GeMoO4 [I4_1md, no. 109]
functional: r2SCAN meta-GGA
site moments (Mo): 1.09 μB

Hg3Mn5S8 [P3m1, no. 156]
functional: AM05
remark: not the ground state
density of states within about 0.4 eV of the Fermi level: 0.159 states/eV per atom
spin polarisation near the Fermi level: -43.86 %
largest spin moment on one atom: 4.363 μB

ZrBi2Cu2O4Se2 [I4/mmm, no. 139]
functional: HSE06+D3(BJ)
calculated smallest direct gap: 1.623 eV

Na5Gd4Si4O16F [I-4]
functional: r2SCAN and HSE06
strongest infrared line: 924 cm-1
strongest infrared line's intensity: 3931 km/mol
total infrared intensity: 18112 km/mol
highest polar longitudinal frequency: 1036 cm-1

Co4CdMg2O7 [R3m, no. 160]
functional: PBEsol+DMFT
largest lasting moment of a d shell in the paramagnet: 2.856 μB
largest instantaneous moment of a d shell: 2.881 μB

Ni2MgLa2 [P4/mbm, no. 127]
functional: r2SCAN meta-GGA
mean phonon frequency (La): 84 cm-1
mean phonon frequency (Mg): 186 cm-1
mean phonon frequency (Ni): 89 cm-1

LaRu2 on top of zinc oxide (000-1)
functional: r2SCAN meta-GGA
interface energy: -4.23 J/m²

elpasolite AlNaRb2F6 [Fm-3m, no. 225], 300 K
functional: r2SCAN meta-GGA
lattice thermal conductivity: 2.9 W/(m K)
isotopically pure lattice thermal conductivity: 2.9 W/(m K)
lattice thermal conductivity in 100 nm grains: 2.3 W/(m K)
lattice thermal diffusivity: 1.2 mm²/s
isochoric heat capacity: 2.51 MJ/(m³ K)
heat capacity weighted anharmonic linewidth percent of frequency: 4.0

Ga2CuAuO4 [P-6m2, no. 187]
functional: mBEEF
remark: doubtful: the cell isn't fully relaxed
hole mass (harmonic mean over directions): 0.428 m_e

SiSeS [Cmmm, no. 65]
functional: r2SCAN+rVV10 and r2SCAN
electron Frohlich coupling: 0.332
electron polaron binding: 19 meV
electron polaron mass: 0.33 m_e
hole Frohlich coupling: 0.716
hole polaron binding: 42 meV
mean longitudinal polar phonon: 55 meV

Al2Fe9Ta [P4/mmm, no. 123]
functional: r2SCAN meta-GGA
mean Bader charge (Ta): 0.87 e
mean Bader charge (Fe): -0.43 e
mean Bader charge (Al): 1.49 e

GdSO5H [P2_1/c, no. 14]
functional: r2SCAN meta-GGA
formation energy: -2.3 eV/atom

V3BaO8 [P2_1/m, no. 11]
functional: r2SCAN+U
bulk modulus: 73 GPa

CoIrAsO6 [P-31c], at 600 K
functional: r2SCAN+U
lattice thermal conductivity within one 100 nm grain (a): 4.0 W/(m K)
lattice thermal conductivity within one 100 nm grain (b): 4.0 W/(m K)
lattice thermal conductivity within one 100 nm grain (c): 2.4 W/(m K)

Pt2TiS2Se4 [Cm, no. 8], applied [100]–[010] shear of +1.5%
functional: HSE06+D3
calculated smallest direct gap: 1.188 eV
energy relative to the unstrained cell: 0.665 meV/atom
shear stress: 0.685 GPa

InSiS3 [C2/m, no. 12], electrons
functional: r2SCAN with spin–orbit coupling
highest power factor over relaxation time (300 K): 12 ×10¹⁰ W/(m K² s)
highest power factor over relaxation time (600 K): 35 ×10¹⁰ W/(m K² s)
highest power factor over relaxation time (900 K): 57 ×10¹⁰ W/(m K² s)

Bi2S3 [C2/m, no. 12]
functional: r2SCAN+rVV10 and r2SCAN
electron Frohlich coupling: 1.14
electron polaron binding: 29 meV
electron polaron mass: 0.47 m_e
mean longitudinal polar phonon: 26 meV

PdCoMgO4 [Imma, no. 74]
functional: r2SCAN+U
shear modulus: 53.0 GPa
Young's modulus: 143 GPa
Poisson ratio: 0.35
density: 5.43 g/cm³
hydrostatic bulk modulus: 160 GPa
universal anisotropy index: 0.75

Sr2CP2ClBr [Cm, no. 8]
functional: r2SCAN meta-GGA
lowest optical phonon at the zone centre (negative if imaginary): 46.37 cm⁻¹

AlGaN (25% Al)/gallium nitride interface, pseudomorphic on ZnO(0001)
functional: HSE06 with spin–orbit coupling
electron barrier from the first layer into the second: -0.271 eV
calculated first layer's gap: 3.445 eV
calculated second layer's gap: 3.036 eV
expt.: the interface of GaN with Al0.25Ga0.75N: conduction band offset 0.36 eV (in size)

BiNi6La12 [Im-3, no. 204]
functional: r2SCAN meta-GGA
plasma frequency: 1.94 eV
rms Fermi velocity: 1.81 ×10⁵ m/s
resistivity times mean free path: 26.7 ×10⁻¹⁶ Ω m²

Cd2RbCs3H8 [P-3m1, no. 164]
functional: HSE06 hybrid DFT
calculated band gap: 4.5 eV

AgMgIn2Te4 [Fmm2]
functional: r2SCAN+rVV10
plasma frequency: 2.80 eV
rms Fermi velocity: 7.47 ×10⁵ m/s
resistivity times mean free path: 49.5 ×10⁻¹⁶ Ω m²
lowest plasma frequency: 1.07 eV
highest plasma frequency: 4.52 eV
resistivity times mean free path along best axis: 20.1 ×10⁻¹⁶ Ω m²

trigonal Bi2Mg3
functional: optB88-vdW
bulk modulus: 37 GPa
expt.: bulk modulus 37 GPa (trigonal CaAl2Si2-type, 300 K, equation of state fit to powder XRD)